DFT results

crystal, space group, case, observed, method, remark, result
B11 TiAg, -, -, -, vdW-DF-C09, -, density of states within about 0.2 eV of the Fermi energy 0.469 states/eV per atom
rhombohedral MoTaC2, "R3m, rhombohedral", -, -, PBEsol, -, "single-crystal elastic constant C13 207.8 GPa; single-crystal elastic constant C33 301.3 GPa; single-crystal elastic constant C44 51.75 GPa; direction-averaged Drude plasma frequency 4.657 eV; intraband plasma frequency ω_p (E ∥ ab) 4.562 eV; ħω_p,c 4.841 eV"
trigonal BaLa2Au3Ge3, "P3m1, trigonal", -, -, PBE, -, ρ 8.78 g cm⁻³; energy of cohesion 4.23 eV atom⁻¹; DOS at the Fermi level 0.41 per eV per atom
trigonal In2AlN3, "P-3m1, trigonal", -, -, PBE, doubtful, directionally averaged hole effective mass (harmonic mean) 0.683 m_e
cubic WRuSi, "F-43m, cubic", -, -, PBEsol, without LO-TO splitting, highest optical phonon frequency at Γ 319 cm-1
tetragonal CrNbN2, "P4/mmm, tetragonal", without spin polarization, -, PBEsol, -, V/N 9 A^3/atom
triclinic K2Mn3V8O17, "P1, triclinic", -, -, r2SCAN+U, -, ρ 4.12 g cm⁻³; decomposition energy (negative if stable) 52 meV/atom
monoclinic LiY3SiSe6S, "P21, monoclinic", -, -, r2SCAN+rVV10, -, E_form -1.7 eV atom⁻¹
tetragonal ordered Ba0.25Sr0.75HI, "P4mm, tetragonal", -, -, r2SCAN+rVV10, -, orientation-averaged dn/dp 41.37 10⁻³ per GPa; maximum stress-optic coefficient 17.07 per TPa
rhombohedral Pb2ZnWO6, "R3, rhombohedral", -, -, r2SCAN, -, ρ 9.69 g cm⁻³; decomposition energy (negative if stable) 43 meV/atom; energy of cohesion 5.00 eV atom⁻¹
hexagonal BaSn3, "P63/mmc, hexagonal", -, "formation enthalpy -46.5 kcal/mol, or -0.504 eV/atom (298 K)", PBE, doubtful: it includes the strain energy of another functional's geometry, E_form -0.4 eV atom⁻¹
cubic NaCaIrH6, "F-43m, cubic", -, -, HSE06, -, calculated minimum direct energy gap 4.84 eV
rhombohedral RbN3, "R-3m, rhombohedral", -, RbN3 (I4/mcm): formation enthalpy -0.0011 eV/atom (298 K), r2SCAN, -, E_form -0.2 eV atom⁻¹
K2PtCl6-type Rb2MnCl6, -, -, volume 26.45 Å³/atom (diffraction), PBE, -, V/N 29 A^3/atom
orthorhombic YSe2S, "Cmcm, orthorhombic", -, -, r2SCAN+rVV10, -, V/N 22 A^3/atom
trigonal ordered In0.5Al0.5P0.5Sb0.5, "P3m1, trigonal", -, -, PET-OMAD-S (machine-learned potential), -, VRH shear modulus G 26.60 GPa; E_VRH 69.04 GPa; single-crystal elastic constant C11 94.76 GPa; single-crystal elastic constant C12 43.47 GPa; single-crystal elastic constant C13 30.69 GPa; single-crystal elastic constant C33 113.7 GPa
FrGaF4, P-62m, -, -, NEVPT2, -, position of the Cr³⁺ ⁴T_2 absorption band 1.89 eV; Cr³⁺ ⁴T1(F) band energy 2.93 eV
orthorhombic Lu2Sc2Ni2C5, "Pmm2, orthorhombic", -, -, r2SCAN, -, shear modulus of elasticity 107 GPa; Young's modulus of elasticity 262 GPa
AgBr, P4/nmm, -, AgBr (Fm-3m): volume 24.04 Å³/atom (diffraction), vdW-DF-cx, -, V/N 24 A^3/atom
3R-CuAlO2, -, +0.5% equibiaxial strain in (0001), "unstrained CuAlO2 (delafossite, R-3m): thermal conductivity 3.5 W/(m K) (298 K, bulk material), thermal conductivity 3.5 W/(m K) (298 K)", PET-OMAD-S (machine-learned potential), -, lowest Γ-point phonon frequency excluding acoustic modes (imaginary reported as negative) 142.9 cm-1; direction-averaged lattice contribution to the thermal conductivity at 300 K 43.90 W/mK; κ_lat ⊥ c at 300 K 39.46 W/mK; phonon thermal conductivity along the c-axis at 300 K 52.76 W/mK; directionally averaged lattice thermal conductivity at 300 K without isotope scattering 44.44 W/mK
ZnCo2O4, Fd-3m, "(211) surface, no spin", -, r2SCAN, may be polar, E_surf 2.3 J m-2
orthorhombic La2TiSeS4, "Pnma, orthorhombic", -, -, r2SCAN+rVV10, -, calculated minimum direct energy gap 0.98 eV
hexagonal Hf2PtAl3, "P63/mmc, hexagonal", -, -, r2SCAN, -, ρ 10.45 g cm⁻³; decomposition energy (negative if stable) -6 meV/atom; energy of cohesion 5.68 eV atom⁻¹; DOS at the Fermi level 0.71 per eV per atom
monoclinic Fe2O3, "Cm, monoclinic", -, "Fe2O3 (α, corundum, R-3c): ordered moment 5 μB (for Fe); Fe2O3 (γ (maghemite)): saturation magnetisation 0.503 T (0 K)", r2SCAN, -, site magnetic moment (max.) 3.76 μ_B; μ_0M_s 0.00 T; energy change from FM to the most stable non-FM ordering -332 meV per magnetic atom
trigonal TaSi2C3, "P3m1, trigonal", -, -, PBE, doubtful: it includes the strain energy of another functional's geometry, E_form 0.0 eV atom⁻¹
orthorhombic TaW2Mo, "Pmmm, orthorhombic", -, -, TPSS, doubtful: it includes the strain energy of another functional's geometry, E_form -0.1 eV atom⁻¹
Ag2FeO4, Fd-3m, -, -, r2SCAN+rVV10, -, ρ 6.45 g cm⁻³; decomposition energy (negative if stable) 97 meV/atom; energy of cohesion 3.90 eV atom⁻¹
hexagonal Hf3Zr2BSb3, "P63/mcm, hexagonal", compare: elements, -, PBE, -, equilibrium volume V_0 (GGA-PBE) 19.87 A^3/atom; formation energy ΔE_f at the Perdew–Burke–Ernzerhof level -0.683 eV atom⁻¹
rhombohedral ordered CdHf0.5Zr0.5O3, "R3, rhombohedral", -, -, HSE06, -, calculated band gap E_g 3.9 eV
TaHfWC3, I4mm, -, -, PET-OMAD-S (machine-learned potential), -, lowest Γ-point phonon frequency excluding acoustic modes (imaginary reported as negative) 85.92 cm-1
NiTeO3·H2O, P21, -, -, r2SCAN+U, -, E_form -1.2 eV atom⁻¹
hexagonal MgCu2, "P6/mmm, hexagonal", -, MgCu2 (Fd-3m): shear modulus 36 GPa (Voigt average from measured stiffnesses), r2SCAN, -, density of states within about 0.2 eV of the Fermi energy 0.326 states/eV per atom; Fermi-surface average of v_F 10.66 10⁵ m/s; VRH shear modulus G 40.61 GPa; E_VRH 106.3 GPa; single-crystal elastic constant C11 181.4 GPa; single-crystal elastic constant C12 85.53 GPa